Calculated properties

SbNO in No. 9; GW (G₀W₀@r2SCAN); calculated smallest direct gap: 3.454 eV
HfZrO4 in No. 141; PBE0@PBE; calculated smallest direct gap: 6.202 eV
LiCu2BiS4 in No. 121; HSE06 hybrid DFT (remark: doubtful); calculated smallest direct gap: 0.250 eV
PbCd4Se5 in No. 44; HSE12; calculated smallest direct gap: 2.425 eV
Bi4Se3O4 in No. 38, -3.6% biaxial strain in the (010) plane; HLE16; calculated smallest direct gap: 1.649 eV
MgZn4S4Te in No. 160; r2SCAN meta-GGA; calculated smallest direct gap: 0.856 eV
Sr2PbO4 in No. 139; DFT (PBEsol); calculated smallest direct gap: 1.764 eV; vs experiment: Sr2PbO4 (Pbam): optical gap = 1.75 eV (roughly, at room temperature, by diffuse reflectance, on a powder)
InGaB2As4 in No. 1, +1.5% biaxial strain in the (001) plane; r2SCAN50; calculated smallest direct gap: 2.783 eV
HfPtS2Se2 in No. 12; GW (G₀W₀@HSE06); calculated smallest direct gap: 1.673 eV
Zn2HgTe3 in No. 1, +2.4% uniaxial strain along [001]; r2SCAN meta-GGA; calculated smallest direct gap: 0.628 eV
Ag2ZnSiS2Se2 in Fmm2; r2SCAN+rVV10; calculated smallest direct gap: 1.099 eV
Al6P5As in P-4m2, -0.8% uniaxial strain along [001]; RS-DDH; calculated smallest direct gap: 2.140 eV
In2Ga3Al2P7 in No. 160, -0.75% uniaxial strain along [1-100]; HSE06 hybrid DFT; calculated smallest direct gap: 1.966 eV
MgBeGe2P4 in No. 82, -1.2% biaxial strain in the (001) plane; r2SCANh; calculated smallest direct gap: 2.104 eV; energy relative to the unstrained cell: 2.350 meV/atom; mean in-plane stress, positive in tension: -1.623 GPa
Ce2N2Se in No. 164, -3% biaxial strain in the (0001) plane, other dimensions held; r2SCAN+rVV10+SOC; calculated smallest direct gap: 1.225 eV
Pb2MgS3 in No. 139; HSE06 hybrid DFT; calculated smallest direct gap: 1.797 eV